Compound & Symmetry & Case & Functional & Remark & Result & observed \\
\hline
TaMoCo₅Pt & P1 & - & PET-OMat-S (machine-learned potential) & - & E_form -0.21 eV/atom & - \\
Ga₄SnSe₇ & Pc & - & hybrid DFT (HSE06) & - & atomic volume 27.1 Å3/atom & volume = 26.25 Å³/atom (293 K, diffraction) \\
Ca2H2BrI & P4mm & - & r2SCAN+D3(BJ) & - & lowest zone-center optical phonon frequency (negative if imaginary) 70.84 cm⁻¹; mean electronic dielectric constant ε_∞ 3.991; direction-averaged n(0) 1.998; birefringence n_∥ − n_⊥ relative to the optic axis -0.035 & - \\
ScCN₂F & Cmcm & - & DFT (LDA) & - & calculated minimum direct band gap 1.845 eV & - \\
La3Co2Pd18Si6 & Immm & double counting: fixed, bands: pbesol, kelvin: 600 & PBEsol+DMFT at 600 K with a fixed double counting & - & relative DMFT spectral weight of the magnetic ions at the poorer gap edge (taken as 0 for no gap or a gap set by a wide band) 0.00 % & - \\
BaSrAu & C2/m & - & r2SCAN+rVV10 & - & bulk interlayer spacing 7.37 Å; distance of closest approach between atoms of different layers 4.64 Å & - \\
NbFeAs & F-43m & - & r2SCAN shifted to the HSE06 gap & - & n(0) 4.22; ion-clamped dielectric constant 17.8; refractive index at 589 nm 5.04; photon energy hν at the 1 per micron onset of direct absorption 2.30 eV; calculated energy difference ΔE (absorption onset minus band gap) 0.95 eV; photon energy hν at the 10 per micron onset of direct absorption 2.80 eV & - \\
Ag₂BiO₃ & Pnn2 & - & hybrid DFT (HSE06) & - & calculated direct gap E_g^dir 1.58 eV; calculated fundamental gap including spin–orbit effects 1.52 eV; calculated spin-orbit-corrected direct band-gap energy 1.52 eV & band gap = 1.25 eV (orthorhombic Pnn2, ceramic, spectroscopic ellipsometry), optical gap = 1.25 eV (roughly, at an unstated temperature, by spectroscopic ellipsometry, on a polycrystal) \\
Ga2VMoO6 & C2/c & - & r2SCAN+U shifted to the HSE06 gap & - & refractive index (589 nm, 54° from c) 2.04; principal refractive index at 589 nm (44° from a) 2.12; refractive index at 589 nm for light polarized at 40° to b 2.22 & - \\
AgP₂Se₆ & C2/c & - & r2SCAN+rVV10 & - & DOS at the Fermi level 0.39 per eV per atom & - \\
antifluorite Rh₂P (100) with a body-centered tetragonal In (101) overlayer, lattice match 4 & - & - & r2SCAN+rVV10 & - & W_sep 3.48 J m-2; minimum interfacial distance 2.65 Å; ΔΦ (In relative to Rh₂P) -0.659 eV & - \\
Ba3Zn2Si4 & C2/m & - & DFT (r2SCAN) & - & B_0 53 GPa & - \\
Rb₂KHgF₅ & Immm & - & r2SCAN shifted to the HSE06 gap & - & index of refraction for a-polarized light (589 nm) 1.52; refractive index at 589 nm for light polarized along b 1.49; n_c(589 nm) 1.50 & - \\
1T-TiTe2 & P-3m1 & - & DFT (r2SCAN) & relaxed again to a volume 9% larger than its try's & room-temperature resistivity 88.0 micro-ohm cm & resistivity = 439 μΩ cm (single crystal, 295 K) \\
SrBiMnFeO₆ & R3 & - & r2SCAN+U & - & elastic stiffness C15 -9.8 GPa & - \\
InGa₅Bi₆ & P3m1 & -3% equibiaxial strain in (0001) & DFT (r2SCAN) & doubtful: differences from other cells or methods may come from unequal k-meshes, smearings or other settings; without LO-TO splitting & highest optical phonon frequency at Γ 189 cm⁻¹ & - \\
Pd₈Si & I4/mmm & - & DFT (r2SCAN) & - & atomic volume 14.5 Å3/atom & - \\
PtS₂ & R3̄m & - & HSE06+SOC & - & intrinsic S_aa(900 K) -495 μV/K; thermopower S (undoped, c direction, 900 K) -602 μV/K & - \\
YRu₂Si₂ & I4/mmm & - & DFT (r2SCAN) & - & Y 4d partial density of states at the Fermi level per eV per Y atom 0.54; Ru 4d partial density of states at the Fermi level per eV per Ru atom 0.48; Si 3p partial density of states at the Fermi level per eV per Si atom 0.17 & - \\
GeSb₂Se₄ & R3̄m & - & r2SCAN+rVV10 & - & calculated spin-orbit-corrected direct band-gap energy 0.18 eV & - \\
Zr₄Ag₂O & Fd3̄m & - & DFT (r2SCAN) & - & shear modulus 55 GPa; Young's modulus E 147 GPa & - \\
Ti2MoFe6 & R-3m & double counting: fixed, bands: pbesol, kelvin: 600 & PBEsol+DMFT at 600 K with a fixed double counting & - & relative DMFT spectral weight of the magnetic ions at the poorer gap edge (taken as 0 for no gap or a gap set by a wide band) 0.00 % & - \\
Sr₈V₆O₁₉ & C2 & - & r2SCAN+U and HSE06 & - & elastic stiffness C46 -2.3 GPa & - \\
SrCaAuSb & F4̄3m & - & r2SCAN+rVV10 & - & pressure derivative of the band gap -29.2 meV/GPa; calculated dE_g/d ln V 1.37 eV; bulk modulus under hydrostatic loading 46.8 GPa & - \\
V₃WMo₈ & Immm & - & DFT (r2SCAN) & - & plasma frequency 6.75 eV; r.m.s. Fermi speed 7.23 ×10⁵ m/s; product of resistivity and mean free path 8.39 ×10⁻¹⁶ Ω m²; smallest intraband plasma frequency 6.64 eV; maximum Drude plasma frequency 6.83 eV; ρλ along the most favorable axis 8.22 ×10⁻¹⁶ Ω m² & - \\
ordered Cd₀.₂₅Zn₀.₇₅S₀.₂₅Se₀.₇₅ & P3m1 & - & DFT-PBEsol & - & atomic volume 22.9 Å3/atom & - \\
Zn₃P₂S₈ & P4̄n2 & point defect N_S, Wyckoff position 8i (0.02, 0.75, 0.86), at the chemical potential limit that most favours the defect & r2SCAN with HSE06 band edges & further charges may be stable & energy of defect formation with the Fermi level at the gap centre 1.77 eV & - \\
ScIrGe & P4/nmm & - & DFT (r2SCAN) & - & unscreened Drude plasma energy 2.57 eV; lowest bare plasma energy over all polarisations 2.29 eV; position of the lowest plasmon resonance 15.85 eV; solar absorptance α_s (opaque) 52 %; visible light transmittance of a 10 nm film 25 %; hyperbolic window width 0.00 eV & - \\
Y₆Ni₂Rh & Immm & - & DFT (r2SCAN) & - & E_form -0.36 eV/atom & - \\
C₁₃H₁₀BrNO₂ & P1̄ & - & r2SCAN+rVV10 & - & mean Bader atomic volume of carbon 9.0 Å³; mean Bader atomic volume of hydrogen 6.3 Å³; mean Bader atomic volume of oxygen 16.1 Å³; mean Bader atomic volume of nitrogen 22.9 Å³; mean Bader atomic volume of bromine 34.5 Å³ & - \\
BiSb₃S₆ & P2₁/m & - & r2SCAN+rVV10 & - & pressure derivative of the band gap -71.3 meV/GPa; calculated dE_g/d ln V 2.28 eV; calculated slope of the minimum direct gap vs. ln(V/V_0) 2.08 eV; bulk modulus under hydrostatic loading 32.0 GPa & - \\
Na₂HgBr₂I₂ & P1 & fixed Ag₂HgBr₂I₂ cell & DFT-PBEsol & - & lowest zone-center optical phonon frequency (negative if imaginary) 25.94 cm⁻¹ & - \\